monoclinic TlNiCrS$_3$ [P2$_1$/m] / r²SCAN / magnetic moment per atom: 0.20 μB/atom
monoclinic Sc$_2$Pd$_2$Al$_3$ [C2/m] / r²SCAN / mean net atomic charge of Sc from Bader analysis: 1.56 e / mean net atomic charge of Pd from Bader analysis: -2.85 e / mean net atomic charge of Al from Bader analysis: 0.86 e
tetragonal Bi$_2$CuO$_4$ [I4cm] / r²SCAN / average volume per atom: 15.5 Å3/atom [experimental value: Bi2CuO4 (P4/ncc): volume = 14.96 Å³/atom (30 K, diffraction)]
Nb2TeSe3I4 [P1] / r²SCAN+D4 / calculated density: 5.52 g/cm³
orthorhombic ordered PbSnS$_{1.5}$Te$_{0.5}$ [Pmm2], uniaxial [100] strain of -3.6% / GGA-PBEsol / ΔE vs. the undeformed cell: 6.446 meV/atom / uniaxial tensile stress (negative in compression): -2.080 GPa
C34H42Si4 [P-1] / r²SCAN+rVV10 / effective mass m$_n$* for electrons 2° away from the a axis: 0.85 mₑ / m$_e$* at 14° from the (010) plane normal: 8.8 mₑ / m$_e$* (3° from c*): 39 mₑ
4H-Ba$_{0.5}$Sr$_{0.5}$MnO$_3$ / r²SCAN+U / rms displacement of O along c at 298 K: 0.082 Å / root-mean-square displacement of oxygen perpendicular to the c axis at 298 K: 0.082 Å
HfNAt [Pmmn] / r²SCAN+rVV10 / electron effective mass along the b axis: 0.28 mₑ / m$_e$* along a: 0.29 mₑ
orthorhombic BaZnF$_4$ [Cmc2$_1$] / PBE+D3 / E$_f$: -3.13 eV per atom
sylvanite (AgAuTe$_4$), valence-band holes / r²SCAN with spin–orbit coupling (remark: The undoped crystal's own electrons and holes change the coefficient by 10 μV/K or more up to 10²⁰ per cm³ at 300 K, up to 10²⁰ at 600 K and up to 10²⁰ at 900 K, and the second set's often at heavier doping and lower temperature too. Those values, of which some even have their sign reversed, hang on the overlap, and on giving electrons and holes the same relaxation time. r2SCAN can close a real gap. HSE06 gives these bands a gap of 0.05 eV) / maximum PF/τ at 300 K: 12 ×10¹⁰ W/(m K² s) / maximum PF/τ at 600 K: 31 ×10¹⁰ W/(m K² s) / maximum PF/τ at 900 K: 55 ×10¹⁰ W/(m K² s)
orthorhombic Sr$_2$AuSi [Amm2] / r²SCAN / mean net atomic charge of Sr from Bader analysis: 1.33 e / mean net atomic charge of Au from Bader analysis: -1.67 e / mean net atomic charge of Si from Bader analysis: -0.98 e
Bi2CuSbO6 [P21/c, #14], Mg_Cu / r²SCAN with HSE06 band edges / E(+1/-1) - E$_{VBM}$: 1.92 eV / E$_{CBM}$ - E(+1/-1): 0.96 eV
rhombohedral SrZnC$_2$O$_6$ [R-3] / GGA-PBEsol / E$_f$: -1.92 eV per atom
YGe [Cmcm] / r²SCAN / E$_f$: -0.95 eV per atom
rhombohedral Zn$_2$GeO$_4$ [R-3] / r²SCAN / vibrational frequency with the highest IR intensity: 725 cm^-1 / infrared intensity I$_{IR}$ of the strongest IR-active phonon: 813 km/mol / total IR intensity: 3627 km/mol / largest ω$_{LO}$ among the polar modes: 814 cm^-1
hexagonal Y$_5$Sn$_3$P [P6$_3$/mcm] / r²SCAN / elastic tensor component C$_{11}$: 156 GPa / elastic tensor component C$_{12}$: 38.9 GPa / elastic tensor component C$_{13}$: 34.9 GPa / elastic tensor component C$_{33}$: 96.4 GPa / elastic tensor component C$_{44}$: 38.5 GPa